DFT (r2SCAN) gives RuZrAs in Pnma a permittivity at 633 nm (ε1) of 4.1 and a permittivity at 633 nm (ε2) of 22.
hybrid DFT (HSE06) predicts that Rh3Ir in Pm-3m (remark: doubtful: it includes the strain energy of another functional's geometry) has an energy of formation of 0.00 eV per atom.
DFT (r2SCAN) gives ZnAu6Sr2Ge in C2/m a field gradient Vzz (Sr) of 1.03 ×10²¹ V/m², a field gradient's asymmetry (Sr) of 0.30, a quadrupole coupling size (Sr) of 7.62 MHz, a highest NQR line (Sr) of 1.26 MHz, a field gradient Vzz (Zn) of -5.86 ×10²¹ V/m² and a field gradient's asymmetry (Zn) of 0.21.
r²SCAN+rVV10 predicts that Ti2PtSe6 in C2/m has an exfoliation energy of 19.6 meV/Å², an exfoliation energy of 71 meV/atom and an exfoliation energy from a better stacking of 20.9 meV/Å².
Stillinger-Weber (force field) gives Zn2Hg2Se3Te in Cm (-2.4% biaxial strain in the (001) plane) a lowest optical phonon at the zone centre (negative if imaginary) of 51.86 cm⁻¹.
DFT (r2SCAN) predicts that ZnMg2O3 in Immm (at 2 GPa) has a mean lattice thermal conductivity at 300 K of 21.24 W/(m K) and a mean lattice thermal conductivity at 300 K with a single isotope of each element of 21.86 W/(m K).
DFT (r2SCAN) predicts that Bi2TbO4Br in P4/mmm has an electron mass (in the ab plane) of 0.22 m_e and an electron mass (along c) of 0.49 m_e.
DFT (r2SCAN) gives Mo2NbLa2TlO12 in P-1 (temperature: 300) a lattice thermal conductivity along c at 300 K by the Boltzmann equation in r2SCAN of 0.71 W/(m K).
DFT (r2SCAN) predicts that Y4SiTeS2 in P2/m has a states at Fermi level with spin-orbit coupling of 0.32 per eV per atom.
DFT (r2SCAN) gives TaNbIr6 in P-6m2 (+1.5% biaxial strain in the (0001) plane) a volume of 15.2 Å³ per atom.
DFT (r2SCAN) gives Ru2SrO6 in P-31m a largest atomic moment of 1.41 μB, a magnetisation of 0.00 T and a lead of parallel spins over the best other order of -202.2 meV per magnetic atom. When it is measured, the ordered moment is 1.34 μB (for Ru, 40 K, neutron powder diffraction).
DFT (r2SCAN) gives AlHf4As in I422 a field gradient Vzz (Hf) of -15.2 ×10²¹ V/m², a field gradient's asymmetry (Hf) of 0.78, a quadrupole coupling size (Hf) of 1237 MHz, a highest NQR line (Hf) of 248 MHz, a field gradient Vzz (Al) of 4.64 ×10²¹ V/m² and a field gradient's asymmetry (Al) of 0.00.
DFT (r2SCAN) gives PdAuS2 in R-3m an interband ε2 (3 eV) of 11 and an interband ε2 (5 eV) of 5.8.
r²SCAN+U predicts that Mn3O4 in I41/amd has a magnetisation of 0.00 T and a lead of parallel spins over the best other order of -44 meV per magnetic atom. Experimentally, it has a saturation magnetisation of 0.274 T (body-centred tetragonal, 0 K).
DFT (r2SCAN) predicts that Sn4Ag4Ni in P-6m2 has a volume of 21.0 Å³ per atom.
DFT (r2SCAN) predicts that RbPdH2 in Cmcm has a mean Bader basin volume (Rb) of 32.3 Å³, a mean Bader basin volume (Pd) of 29.0 Å³ and a mean Bader basin volume (H) of 9.3 Å³.
DFT (r2SCAN) predicts that Ba3SiO5 in I4/mcm has a shear modulus of 40.0 GPa, a Young's modulus of 103 GPa, a Poisson ratio of 0.29, a density of 5.75 g/cm³, a hydrostatic bulk modulus of 82.1 GPa and a universal anisotropy index of 0.30.
r²SCAN+rVV10 gives MnAgP2Se6 in C2 a density of 4.93 g/cm³.
DFT (r2SCAN) predicts that MoTi3 in Immm has a density of 5.98 g/cm³, an energy above competing phases of 18 meV/atom, a cohesive energy of 4.97 eV/atom and a states at Fermi level of 1.21 per eV per atom.
DFT (r2SCAN) gives Ir3Fe13 in P4/mmm a largest atomic moment of 2.99 μB, a magnetisation of 2.27 T, a size of the spin polarisation at Fermi level of 19 % and a lead of parallel spins over the best other order of 111 meV per magnetic atom.
r²SCAN+U gives MnCuLiO4 in Imma an energy of formation of -1.61 eV per atom.
r²SCAN shifted to the HSE06 gap gives ScPmS3 in Pnma (remark: 4f levels left out) an onset of direct absorption at 1 per μm of 3.05 eV, a theoretical onset above band gap of 0.17 eV, an onset of direct absorption at 10 per μm of 3.34 eV, a direct absorption at 589 nm of 0.00 per μm and an efficiency of an ideal solar cell 0.5 μm thick by direct absorption of 4.3 %.
r²SCAN+rVV10 gives Tl2Nb3Br9 in C2/m a bulk over shear modulus of 3.03, a longitudinal sound speed of 2.30 km/s, a transverse sound speed of 1.10 km/s, a mean sound speed of 1.24 km/s, a Debye temperature of 121 K and a minimum lattice thermal conductivity of 0.27 W/(m K).
DFT (r2SCAN) gives Al3Rh2Ca in Cmcm (remark: metallic, and in good metals electrons carry most of the heat) a bulk over shear modulus of 2.31, a longitudinal sound speed of 5.54 km/s, a transverse sound speed of 2.90 km/s, a mean sound speed of 3.25 km/s, a Debye temperature of 368 K and a minimum lattice thermal conductivity of 0.92 W/(m K).
r²SCAN+rVV10 predicts that the 2D heterostructure MoTe2/In2Se3-tet has a binding energy of 14.31 meV/Å², a spacing of 3.702 Å and an interface dipole of -0.039 eV.
MACE-MPA-0 (machine-learned potential) gives InPt4La2Si3 in P-4m2 (+2% biaxial strain in the (001) plane, other dimensions held) an energy relative to the unstrained cell of 11.04 meV/atom and a mean in-plane stress, positive in tension of 4.290 GPa.
r²SCAN+rVV10 gives C6H11NO2 in P-1 a mean electron mass of 2.80 electron masses.
DFT (r2SCAN) predicts that CdCu2CaBa2O6 in P4/mmm has an energy above hull of 80 meV/atom, a cohesive energy of 4.59 eV/atom and a density of 5.63 g/cm³.
r²SCAN+rVV10 predicts that amorphous Hf–Y–O (21.4 at.% Hf, 14.3 at.% Y and 64.3 at.% O) (remark: a learned potential made the glass; this method failed its lab check; its conductivities tend to be low) has a Allen-Feldman thermal conductivity at 300 K of 0.856 W/(m K) and a thermal diffusivity at 300 K of 0.346 mm²/s.
r²SCAN+rVV10 shifted to the HSE06 gap gives Pa2O2SeS2 in R-3m a refractive index at 589 nm (across c) of 3.81 and a refractive index at 589 nm (along c) of 3.53.
DFT (r2SCAN) gives ScFe2B2C in I4/mmm an electrons per atom (filled shells, C 2p) of 3.4 and a band centre from the Fermi level (filled shells, C 2p) of -5.10 eV.
DFT (r2SCAN) predicts that Al16Rh7Sc6 in Fm-3m has a permittivity at 633 nm (ε1) of 1.1 and a permittivity at 633 nm (ε2) of 13.